Calculated properties

At the HSE06 level, the Hg_Tl defect in ScAgTl₂F₆ in I4/m (1 in 6) shows a cell parameter a of 6.237 Å, a c-axis length of 8.984 Å, a mean dopant–neighbour distance over the 8 closest atoms of 2.931 Å and a volume change per atom of -0.870 %. According to OFR2, AgAu₂Cu₂ in C2/m has a mean atomic volume of 15 Å³ per atom. According to r2SCAN, Cd₂OSe in Pnma has an ε1 at 633 nm of 7.4 and an imaginary dielectric function ε2(633 nm) of 1.9. According to vdW-DF-cx, Nb₂V₂PdIn in Cmmm (1 + 1 superlattice) has a near-Fermi-level density of states (DOS, window half-width ≈ 0.4 eV) of 0.889 states/eV per atom. At the AMSET without the carriers' screening of phonons (r²SCAN's bands fitted to HSE06's, with spin-orbit coupling) level, ordered Mg₀.₇₅Zn₀.₂₅S in P4̄3m shows an AMSET electron drift mobility at T = 600 K of 45 cm² V⁻¹ s⁻¹, a peak n-type thermoelectric power factor S²σ at 600 K from AMSET of 2.8 μW/(cm K²), an AMSET thermopower at n = 10¹⁹ cm⁻³ and T = 600 K of -211 μV/K, a maximum n-type thermoelectric figure of merit at 600 K for an assumed κL of 0.15, an electron drift mobility along the second-best axis at T = 600 K from AMSET of 45 cm² V⁻¹ s⁻¹ and a 1/τ_POP (electrons, pure crystal, 600 K) of 134.6 per ps. At the r2SCAN level, wurtz-kesterite Li₂ZnSnSe₄ shows a Kurtz–Perry effective second-harmonic generation coefficient dKP of 13.7 pm/V, a largest nonlinear optical coefficient d with fundamental and second harmonic polarised in the same direction of 27.8 pm/V and a Miller's ratio of 0.162 pm/V. At the r2SCAN level, RuAuZn₂ in P4/mmm shows a ρ × λ (worst axis) of 13.5 ×10⁻¹⁶ Ω m² and a transport spin polarisation of 7 %. According to r²SCAN+rVV10, C₁₄H₃₂I₄P₂Se₂ in P1̄ has a Pugh's ratio B/G of 1.96, a compressional wave velocity of 2.71 km s⁻¹, a shear sound velocity of 1.50 km s⁻¹, a Debye sound velocity vD of 1.67 km s⁻¹, a TD of 219 K and a minimum phonon thermal conductivity of 0.62 W/(m·K). According to r²SCAN+rVV10, CeBr₃Cl in C2/m has a computed Eg (direct) of 1.01 eV. At the r2SCAN level, SrCa₂Ag₉ in R3̄m shows a width of the hyperbolic frequency range of 0.00 eV and an average interband dielectric loss factor ε″ over the 800–2500 nm band of 42. At the r2SCAN level, La2AlRhO6 in Fm-3m shows an average Bader volume per La atom of 17.4 Å^3, an average Bader volume per Al atom of 3.0 Å^3, an average Bader volume per Rh atom of 10.5 Å^3 and an average Bader volume per O atom of 11.2 Å^3. According to r2SCAN, the V_Hg⁰ defect in beta-silver tetraiodomercurate(II) (35-atom cell, from the pure elements) has an E_form of 2.2 eV. According to r2SCAN, Bi₂TeF₄ in R3̄m has an enthalpy of formation of -1.9 eV atom⁻¹. At the r²SCAN+rVV10 level, AgSn₄Se₈ in R3̄m shows a stiffness matrix element C11 of 99.5 GPa, a stiffness matrix element C12 of 34.6 GPa, a stiffness matrix element C13 of 19.4 GPa, a stiffness matrix element C33 of 46.8 GPa, a stiffness matrix element C44 of 18.2 GPa and a stiffness matrix element C14 of -0.4 GPa. At the DD-RSH-CAM level, Li vacancy in Cs2LiScCl6 in R-3m (remark: further charges may be stable) shows a transition level (+1/-1) above Ev of 1.72 eV and a transition level (+1/-1) below Ec of 6.05 eV. At the r2SCAN level, KAg₂PSeS₃ in Cm shows a Pugh's ratio B/G of 2.93, a compressional wave velocity of 3.75 km s⁻¹, a shear sound velocity of 1.82 km s⁻¹, a Debye sound velocity vD of 2.04 km s⁻¹, a TD of 212 K and a minimum phonon thermal conductivity of 0.50 W/(m·K). According to r2SCAN, Y₂AlGe₂ in Immm has an enthalpy of formation of -0.8 eV atom⁻¹. At the r²SCAN + SOC level, free holes in ErPtSb in F4̄3m (remark: The undoped crystal's own electrons and holes change the coefficient by 10 μV/K or more up to 10¹⁸ per cm³ at 300 K, up to 10¹⁹ at 600 K and up to 10¹⁹ at 900 K, and the second set's often at heavier doping and lower temperature too. Those values hang on the gap, and on giving electrons and holes the same relaxation time. In the DFT code and without spin-orbit coupling, HSE06 gives these bands a gap of 0.67 eV) shows a Seebeck coefficient S at T = 600 K and doping concentration 1e+18 cm⁻³ of 58 μV/K, a Seebeck coefficient S at T = 600 K and doping concentration 1e+19 cm⁻³ of 234 μV/K and a Seebeck coefficient S at T = 600 K and doping concentration 1e+20 cm⁻³ of 107 μV/K. At the r2SCAN level, Nb₂CoB₂ in Immm shows a shear modulus of 181 GPa, an elastic modulus of 441 GPa, a negative ratio of transverse to axial strain of 0.22, a ρ_calc of 7.99 g/cm3, a bulk modulus of elasticity of 259 GPa and an AU of 0.12. At the rMGGAC level, Pb₂SnMgSe₄ in Pm shows a computed Eg^dir of 1.900 eV. According to r2SCAN, RbPH₂ in C2/c has an average Bader volume per Rb atom of 30.8 Å^3, an average Bader volume per P atom of 35.6 Å^3 and an average Bader volume per H atom of 12.0 Å^3. At the a dielectric-dependent hybrid + SOC level, LaAl0.5Sc0.5O3/KTaO3 on SrTiO3(001) shows a ΔEv (LaAl₀.₅Sc₀.₅O₃ relative to KTaO₃) of 0.127 eV, a computed energy gap of LaAl₀.₅Sc₀.₅O₃ of 6.456 eV and a computed energy gap of KTaO₃ of 3.854 eV. According to r2SCAN, CsRb₂F₃ in Immm has a mean atomic volume of 24 Å³ per atom. At the r²SCAN+rVV10 level, C₁₇H₁₂O₄ in P1̄ shows an electron effective mass mn* (density of states) of 7.8 m_e, an effective density of states in the conduction band at 300 K of 5.5e+20 cm^-3, a CB1–CB2 separation of 0.01 eV, a mh* of 3.5 m_e, a hole density-of-states effective mass of 4.1 m_e and a valence band effective density of states Nv at 300 K of 2.1e+20 cm^-3. According to r2SCAN, tantalum(II) oxide in R3̄m (at 4 GPa) has a mean atomic volume of 11 Å³ per atom. Measurements on TaO (Fm-3m) at ambient pressure find a volume of 10.81 Å³/atom (diffraction). At the PET-OMat-S (machine-learned potential) level, MnAu₅ in Cmmm (remark: without LO-TO splitting) shows a top zone-centre optical mode of 158 cm⁻¹. According to r2SCAN, Ni₂CuZn₉ in P1̄ has a mean Bader effective charge QB of Ni of -0.30 e, a mean Bader effective charge QB of Cu of -0.20 e and a mean Bader effective charge QB of Zn of 0.09 e. According to r2SCAN, LiMnPaS₄ in Imma has an E_above_hull of 9 meV per atom, an energy of cohesion of 4.83 eV atom⁻¹, a ρ_calc of 4.45 g/cm3 and a ΔHf (incl. SOC) of -1.554 eV atom⁻¹. At the r²SCAN+rVV10 level, CuHgInTe₃ in Cm (remark: 45% if the elements aren't told apart) shows a surface area fraction of the dominant form on the equilibrium crystal shape of 24 %. According to HSE06, NdSbOSe2 in P4/nmm (remark: 4f levels left out) has a computed electronic band gap of 0.1 eV. According to r2SCAN, the 99Ru Mössbauer resonance in Sc₄Mg₃Ru in P4/mmm has an isomer shift (IS) at the Ru site relative to Ru metal of -0.02 mm/s, a Ru quadrupole interaction eQV_zz of 0.28 mm/s, a main component Vzz of the EFG tensor at Ru of 3.63 ×10²¹ V/m² and an asymmetry parameter of the electric field gradient at Ru of 0.00. According to r²SCAN+rVV10, CuMn2InSe4 in I-42m has an electron effective mass mn* (density of states) of 0.25 m_e, an effective density of states in the conduction band at 300 K of 3.1e+18 cm^-3, a gap to the next-higher conduction band in the same spin channel of 0.98 eV, a mh* of 2.7 m_e, a hole density-of-states effective mass of 6.4 m_e and a valence band effective density of states Nv at 300 K of 4.1e+20 cm^-3.